Computed values

intermetallic PtAuAg10 (space group Cm, no. 8), +0.8% uniaxial strain parallel to [010] / r2SCAN / cell parameter a 5.739 Å / unit cell dimension b 9.570 Å / lattice constant c 7.643 Å / D_calc 11.85 g/cm³ / average nearest-neighbor distance 2.861 Å / shortest Au–X distance (X in the first shell) 2.869 Å
intermetallic LaMg2 (space group P6_3/mmc, no. 194), (0001)-oriented surface, terminated by La over Mg / r2SCAN / electron work function 3.1 eV
amorphous (Ta2O5)0.8(Y2O3)0.14(Al2O3)0.06 / r2SCAN+rVV10 (remark: a learned potential made the glass) / harmonic cV at 500 K 0.370 J/(g K) / harmonic cV at 600 K 0.384 J/(g K)
cesium chromium oxide Cs3CrO8 (space group I-42m, no. 121) / r2SCAN (remark: doubtful) / electron effective mass m* 6.24 mₑ
In7GaAs5Sb3 (space group R3m, no. 160), neutral interstitial As, 48-atom supercell, referenced to the pure elements / HSE06 (remark: doubtful: it includes the strain energy of another functional's geometry) / formation energy E_f 2.5 eV
double perovskite Sr2CaOsO6 / r2SCAN / average osmium spin moment with its induced spin polarisation included 2 μB
HfZr2SSe5 (space group Cm) / rVV10 / average volume per atom 26 Å3/atom
AgIn3P2Se2 (space group P-4m2, no. 115), T = 300 K / r2SCAN+rVV10 / lattice contribution to the thermal conductivity along a within one grain of size 100 nm 1.8 W m⁻¹ K⁻¹ / b-axis lattice thermal conductivity of a single 100 nm grain 1.8 W m⁻¹ K⁻¹ / lattice thermal conductivity along the c axis within a single 100 nm grain 0.48 W m⁻¹ K⁻¹
chalcopyrite cadmium germanium phosphide, +1.6% biaxial strain parallel to (110) / r2SCAN / average volume per atom 23 Å3/atom; vs experiment: unstrained CdGeP2 (I-42d): volume 22.15 Å³/atom (diffraction)
C-type Tm2O3(110) on top of trigonal La2O3(0001) / r2SCAN+rVV10 / work of separation (WoS) 1.37 J m-2 / d_min (film–substrate) 2.12 Å / interface dipole -0.529 eV
lithium calcium fluoride LiCa4F10 (space group C2/m, no. 12) / r2SCAN / average volume per atom 13 Å3/atom
CuAu2InTe4 (space group I-42m) / r2SCAN+rVV10 / interband imaginary permittivity ε″ at 3 eV 4.9 / interband imaginary permittivity ε″ at 5 eV 9.7
intermetallic HfTaNb4 (space group C2/m, no. 12) / r2SCAN / mean Hf Bader volume 17.0 Å^3 / mean Ta Bader volume 20.1 Å^3 / mean Nb Bader volume 18.7 Å^3
intermetallic IrRhCoCu (space group P3m1, no. 156), (11-20)-oriented surface, film thickness 4.0 Å / r2SCAN (remark: doubtful) / electron work function 4.5 eV
orthorhombic PdGe(011) on top of orthorhombic Y4C5(100) / r2SCAN+rVV10 / work of separation (WoS) 1.99 J m-2 / d_min (film–substrate) 2.08 Å / CPD 1.18 eV
ilmenite-type CuVO3 (space group R-3, no. 148) / r2SCAN with spin–orbit coupling (remark: The undoped crystal's own electrons and holes change the coefficient by 10 μV/K or more up to 10¹⁹ per cm³ at 600 K and up to 10²⁰ at 900 K, and the second set's often at heavier doping and lower temperature too. Those values, of which some even have their sign reversed, hang on the gap, and on giving electrons and holes the same relaxation time. r2SCAN usually makes a gap too narrow. HSE06 gives these bands a gap of 1.43 eV) / thermopower S (undoped, T = 600 K) -160 μV/K / thermopower S (undoped, T = 900 K) -106 μV/K